Ba2FeNbO6 in Fm-3m, at 300 K / r2SCAN+U / 3rd-order/2nd-order force ratio in percent for thermal displacements with classical statistics 15 / percent 4-phonon contribution to τ⁻¹ of heat-carrying phonons 9 / percentage contribution of tunneling to thermal conductivity 9
Sr3BiV3O12 in C2/m / DFT-r2SCAN / hull distance 77 meV atom⁻¹ / E_coh 5.68 eV/atom / density ρ 5.01 g/cm³ / ΔHf (incl. SOC) -2.714 eV/atom
tetragonal GaPaMoO6 in P42nm, No. 102 / r2SCAN with spin–orbit coupling / SOC-induced valence-band spin splitting 16 meV / valence-band spin-splitting coefficient α 0.15 eV Å / spin-splitting energy ΔE (CB) 0.00 meV
HfSiO4 in I41/amd, B on Si's site next to Si on Hf's site / DFT-HSE06 / association energy for EF at midgap (isolated defects minus complex) 1.10 eV / association energy for EF at the CBM (isolated defects minus complex) -0.37 eV / association energy for neutral pair from neutral constituents (isolated defects minus complex) 1.46 eV
orthorhombic Nd4O4Se3 in Amm2, No. 38 / DFT-r2SCAN / dimensionless Fröhlich coupling strength for electrons 1.40 / Eb (electron polaron) 51 meV / electron-polaron mass m_pol 0.37 m_0 / αh 1.97 / binding energy E_pol of a hole polaron 67 meV / polaron effective mass mp* (holes) 1.3 m_0
Pm-3m ZrRu(110) on Cc Cu2GeSe3(010) / r2SCAN+rVV10 / shortest nearest-neighbour distance across the interface 2.34 Å / interfacial dipole energy -0.36 eV
SbSiSe3 in R-3, electrons / HSE06 with spin–orbit coupling / max. power factor/τ (Seebeck magnitude ≥ 100 μV/K, T = 300 K) 2.0 ×10¹⁰ W/(m K² s)
trigonal La4IrCu2Si3HBr in P3m1, No. 156 / DFT-r2SCAN / K0 73 GPa
triclinic Mg3Si4O10(OH)2 in P-1, No. 2, at 300 K / r2SCAN+rVV10 / κ-weighted median phonon group velocity for transport along the most conductive direction 4.0 km s⁻¹
PdSi on GaN(000-1) / r2SCAN with HSE06 band edges (remark: this method failed its lab check) / Schottky barrier Φn 1.29 eV / Schottky barrier Φp 1.86 eV
monoclinic RbSrOs2O8 in C2/m, No. 12 / DFT-r2SCAN / total spin magnetization with SOC 0.99 μB per formula unit
YMg2Fe9 in R-3m / PBEsol+DMFT at 600 K with a fixed double counting, paramagnetic / Eg (DMFT, paramagnetic) 0.0 eV / m*/m_DFT from DMFT 4.09 / γ per formula unit (DMFT) 371.1 mJ/(mol K²) / largest unscreened (instantaneous) local moment along one axis within DMFT 2.35 μB / largest persistent on-site moment along one axis in the paramagnetic DMFT solution 1.74 μB
CsTbZnSe3 in Cmcm, at 600 K / r2SCAN+rVV10 / phonon frequency at 50% of cumulative κ_lat (grain size 100 nm) 44 1/cm / phonon frequency at 90% of cumulative κ_lat (grain size 100 nm) 136 1/cm
monoclinic LiBi4Nb3O14 in C2/c, No. 15, +4.5% shear strain between [001] and [010] / DFT (LDA) / CBM effective mass 1.21 m_0
Nb8In in I4/mmm, (100) surface, 19.7 Å film / DFT-r2SCAN / vacuum work function 3.86 eV
(010)-oriented monoclinic Sc7Hf2TaN10 surface in P2/m, No. 10 / DFT-r2SCAN / surface energy 1.52 J/m²
trigonal K2BaMnV2O8 in P-3m1, No. 164 / DFT-PBEsol / volume per atom 14.4 Å³ per atom; vs lab value: volume = 15.02 Å³/atom (293 K, diffraction)
Ba2IrPd3Sn4 in P-4m2, 119Sn Mössbauer spectrum / DFT-r2SCAN / average Mössbauer isomer shift (IS) referenced to CaSnO3 or SnO2 1.90 mm/s
rhombohedral YTlSTe in R3m, No. 160 / PET-MAD-S 1.6 (machine-learned potential) / heat of formation -1.49 eV/atom
rhombohedral CrB2 in R-3m, No. 166, double counting: fixed, bands: pbesol, kelvin: 600 / PBEsol+DMFT at 600 K with a fixed double counting / relative DMFT spectral weight of the magnetic ions at the poorer gap edge (taken as 0 for no gap or a gap set by a wide band) 0.00 %
orthorhombic TaF5 in Pnma, No. 62 / r2SCAN+rVV10 / cohesive energy Ec including the spin-orbit interaction 5.51 eV/atom
Gd3NbO4S3 in Pna21 / DFT-r2SCAN / electron effective mass me* along the b direction 16 m_0 / electron effective mass along [001] 17 m_0 / a-axis electron effective mass 18 m_0
tetragonal Lu2NbVCo8 in P-4m2, No. 115, 1 + 1 superlattice / DFT-PBEsol / volume per atom 12.7 Å³ per atom
black P / r2SCAN+rVV10 / relative volume increase due to zero-point motion 0.35 % of volume / average atomic volume at 300 K 19.88 Å³ per atom / density at 300 K 2.59 g/cm³ / bulk modulus K0 in the static approximation 25 GPa / bulk modulus B at 0 K 24 GPa / bulk modulus B at 300 K 24 GPa; vs lab value: volume = 19.03 Å³/atom (293 K, diffraction), density = 2.7 g/cm³ (black, orthorhombic), bulk modulus = 30 GPa (black)